[DFT (r2SCAN)] C1 N4 Ti5 (space group No. 71): shear modulus = 207 GPa, Young's modulus = 501 GPa, transverse contraction ratio = 0.21, mass per unit volume = 5.32 g/cm³, bulk modulus −V(∂P/∂V) = 290 GPa, A^U = 0.05 [lab value: C1 N4 Ti5 (alloy, Fm-3m): Young's modulus 451 GPa (298 K, sound velocity), Poisson's ratio 0.212 (298 K, sound velocity)]
[DFT (r2SCAN)] Ca1 Zn17 Zr1 (space group No. 160): shear modulus = 61.2 GPa, Young's modulus = 151 GPa, transverse contraction ratio = 0.24, mass per unit volume = 7.15 g/cm³, bulk modulus −V(∂P/∂V) = 95.3 GPa, A^U = 0.03